When Ca<sub>4</sub>Pt<sub>4</sub>Ge<sub>3</sub> [C2/c] is calculated with r2SCAN meta-GGA, the calculated energy band gap is 0.00 eV.

We ran r²SCAN+rVV10 on the (10-11) face of Cd<sub>5</sub>Se<sub>4</sub>S [P3m1] (remark: perhaps lowered by a distortion) and found that its E<sub>surf</sub> is 0.52 J m⁻².

We ran r2SCAN meta-GGA on TaPd<sub>4</sub>Au<sub>4</sub> [I4/mmm] and found that its 400–700 nm absorption cross section per volume of a sphere in water in the small-particle limit is 12 μm²/μm³ and its 700–1350 nm absorption cross section per volume of a sphere in water in the small-particle limit is 3.3 μm²/μm³.

We ran r²SCAN+U+rVV10 on InTi2I6 [C2] and found that its volume is 38.4 A^3/atom.

When CdGaSbTe [R3m] is calculated with strained cells' levels (r²SCAN, without spin-orbit coupling), the hole deformation potential Ξ<sub>h</sub> is 2.1 eV.

When Ca<sub>2</sub>Mg<sub>3</sub>Cu<sub>2</sub>Ga [Cm] is calculated with r2SCAN meta-GGA, the Im ε<sub>inter</sub> at ħω = 3 eV is 7.2 and the Im ε<sub>inter</sub> at ħω = 5 eV is 3.1.

We ran r2SCAN meta-GGA on MgPdPtAl [F-43m] and found that its plasma energy is 7.83 eV, its √⟨v_F²⟩ is 9.93 ×10⁵ m/s and its resistivity–mean free path product (ρλ) is 8.21 ×10⁻¹⁶ Ω m².

We ran r2SCAN meta-GGA on Cd<sub>4</sub>ZnS<sub>5</sub> [R3m] and found that its calculated direct band gap is 1.62 eV.

We ran HSE06 hybrid DFT on ZnMn<sub>3</sub>Nb<sub>2</sub>O<sub>9</sub> [P3c1] and found that its calculated energy band gap is 3.23 eV.

When Cs<sub>4</sub>GeS<sub>4</sub> [P4<sub>2</sub>/nmc] is calculated with r²SCAN+rVV10, the ΔE<sub>hull</sub> is 16 meV per atom, the E<sub>coh</sub> is 3.44 eV/atom and the ρ<sub>calc</sub> is 3.78 g/cm^3.

We ran RPBE on Ti<sub>2</sub>AlN MAX phase and found that its G<sub>iso</sub> is 114 GPa, its isotropic Young's modulus is 272 GPa, its isotropic Poisson ratio ν is 0.194, its C<sub>11</sub> is 298 GPa, its C<sub>12</sub> is 63.4 GPa and its C<sub>13</sub> is 84.0 GPa. When Ti2AlN (P63/mmc) is measured, the shear modulus is 112 GPa (ultrasonic pulse echo), the Young's modulus is 277 GPa (ultrasonic pulse echo) and the Poisson's ratio is 0.18 (MAX phase, hexagonal).

We ran rev-vdW-DF2 on COS [R3m] (+2% biaxial strain in the (10-10) plane, other dimensions held) and found that its calculated direct band gap is 4.694 eV.

We ran r²SCAN+rVV10 on Au<sub>3</sub>Sn<sub>2</sub>Sb<sub>2</sub> [C2/m] and found that its formation enthalpy is -0.07 eV/atom.

We ran r2SCAN meta-GGA on Ca<sub>2</sub>AgSn<sub>8</sub> [P4/mmm] and found that its volume is 26.6 A^3/atom.

We ran r2SCAN meta-GGA on tetragonal zircon bismuth vanadate [I4<sub>1</sub>/amd] and found that its energy of cohesion is 5.15 eV/atom.

We ran r²SCAN+rVV10 on the PbS(110)/InP(110) interface, fit 2 and found that its separation work is 1.04 J m⁻², its minimum interfacial distance is 2.57 Å and its interface dipole is -0.753 eV.

We ran r2SCAN meta-GGA on LaAg(CO<sub>3</sub>)<sub>2</sub> [C2/c] and found that its effective electron mass at 16° to the [101] direction is 0.62 m0, its effective mass of electrons along the crystallographic b axis is 0.95 m0 and its effective electron mass at 3° to the [10−1] direction is 1.1 m0.

We ran r2SCAN meta-GGA on Hf<sub>2</sub>NiPd [C2/m] and found that its DOS(E<sub>F</sub>) is 0.53 per eV per atom.

When RuRh [P-6m2] is calculated with r2SCAN meta-GGA, the ρ<sub>calc</sub> is 12.46 g/cm^3, the E<sub>compound</sub> − E<sub>competing</sub> phases is 40 meV per atom, the E<sub>coh</sub> is 5.84 eV/atom and the N(E<sub>F</sub>) is 1.05 per eV per atom.

When a Li atom occupying a Zn lattice site (Li<sub>Zn</sub>) in ZnBe<sub>3</sub>Te<sub>4</sub> [P-43m] is calculated with r²SCAN with HSE06 band edges, the ε(0/-) − E<sub>v</sub> is 0.12 eV and the E<sub>c</sub> − ε(0/-) is 2.59 eV.

When Au<sub>4</sub>SrAs<sub>2</sub> [R-3m] is calculated with PET-MAD-S 1.6 (machine-learned potential), the formation enthalpy is -0.34 eV/atom.

We ran r²SCAN+rVV10 on the Ag(100)/HfIr<sub>3</sub>(100) interface, fit 2 and found that its separation work is 3.69 J m⁻², its minimum interfacial distance is 2.90 Å and its ΔΦ (film relative to the substrate) is -0.539 eV.

When FrPuSbO<sub>6</sub> [Imma] is calculated with r²SCAN+U, the magnetic moment is 0.00 μ_B/atom.

When the (001) surface of CsO4Br [I41/amd] (18.5 Å film) is calculated with BLYP (remark: doubtful: it includes the strain energy of another functional's geometry), the E<sub>surf</sub> is 0.03 J m⁻².